Calculated properties

Task: estimate the DFT (PBEsol) result for BPSe4 (I-4).
Answer: minimum optical phonon frequency ω_min at the Γ point (imaginary modes negative) 70.52 1/cm, mean high-frequency relative permittivity 8.502, isotropically averaged linear thermal expansion coefficient (TEC) at 300 K 9.853 ppm/°C, Grüneisen parameter at 300 K 0.537, molar heat capacity at constant pressure and 300 K 129.30 J/(mol K) and entropy at 298.15 K 183.84 J/(mol K)

Q: What does PET-OMAD-S (machine-learned potential) give for Hf2ZrC3 (I4/mmm, #139)?
A: The minimum optical phonon frequency ω_min at the Γ point (imaginary modes negative) is 118.0 1/cm, the isotropically averaged linear thermal expansion coefficient (TEC) at 300 K is 5.953 ppm/°C, the Grüneisen parameter at 300 K is 1.553, the molar heat capacity at constant pressure and 300 K is 116.16 J/(mol K) and the entropy at 298.15 K is 121.50 J/(mol K).

Task: estimate the PET-OMAD-S (machine-learned potential) result for TaHfC2 (R-3m, #166).
Answer: minimum optical phonon frequency ω_min at the Γ point (imaginary modes negative) 124.7 1/cm, isotropically averaged linear thermal expansion coefficient (TEC) at 300 K 5.525 ppm/°C, α⊥c(300 K) 6.523 ppm/°C, linear thermal expansion coefficient parallel to the c axis at 300 K 3.529 ppm/°C, Grüneisen parameter at 300 K 1.664 and molar heat capacity at constant pressure and 300 K 74.64 J/(mol K)
Measurements on TaHfC2 (alloy, Fm-3m) find a linear thermal expansion coefficient of 7.41 10⁻⁶/K (95.7% dense, 298 to 2273 K).

Task: estimate the DFT (PBEsol) result for PbCdSe2 (R-3m, #166).
Answer: minimum optical phonon frequency ω_min at the Γ point (imaginary modes negative) 62.41 1/cm, isotropically averaged linear thermal expansion coefficient (TEC) at 300 K 18.30 ppm/°C, Grüneisen parameter at 300 K 2.132, molar heat capacity at constant pressure and 300 K 101.36 J/(mol K) and entropy at 298.15 K 190.40 J/(mol K)